composition, source, volume of the conventional unit cell [Å³]
"C3H7O2N (P212121, Z = 4, 100 K, diffraction)", measured, 452
"YI3 (R-3, hexagonal axes, Z = 6, 293 K, diffraction)", measured, 1010
"SiO2 (β-quartz, P6222, Z = 3, high-temperature phase)", measured, 119
"ZrNiSn (F-43m, 12 atoms per cell, powder XRD)", measured, 229
"H8C5S2N6O (P-1, 44 atoms per cell, 293 K, diffraction)", measured, 498
"Ba2CoWO6 (Fm-3m, 40 atoms per cell, diffraction)", measured, 533
"Pb3O4 (P42/mbc, 28 atoms per cell)", measured, 510
"TcAgO4 (I41/a, 24 atoms per cell, 100 K, diffraction)", measured, 332
"NaAlF4 (Cmcm, 24 atoms per cell, 293 K, diffraction)", measured, 285
"H6C3NO (P-1, 22 atoms per cell, 273 K, diffraction)", measured, 182
"AgLi (β, cP2, Pm-3m, Z = 1)", measured, 32
"Co23B6 (Fm-3m, Z = 4, diffraction)", measured, 1140
"Ca2Os2O7 (face-centred cubic, Fd-3m, Z = 8)", measured, 1070
"C14H16N14Zn (C2/m, Z = 2, 293 K, diffraction)", measured, 976
"RbI (fcc, Fm-3m, 8 atoms per cell)", measured, 393
"ZrC (fcc, Fm-3m, Z = 4, arc-melted, 14.0 wt% C overall (excess carbon), <0.4 wt% O)", measured, 104
"SrMoO4 (I41/a, Z = 4, 298 K, diffraction)", measured, 352
"CaS (rock salt, Fm-3m, 8 atoms per cell, 298 K, X-ray diffraction)", measured, 184
"H7CSN3O4 (P21/c, Z = 4, diffraction)", measured, 598
"CeVO4 (I41/a, 24 atoms per cell, X-ray diffraction)", measured, 316
"SrPt4Ge12 (Im-3, Z = 2, 295 K, powder X-ray diffraction)", measured, 647
"Ce6Mg23Sn (Fm-3m, 120 atoms per cell, 298 K, diffraction)", measured, 3130
"Li2O (Fm-3m, Z = 4, diffraction)", measured, 99
"Ta2N (trigonal, P-31m, 9 atoms per cell)", measured, 118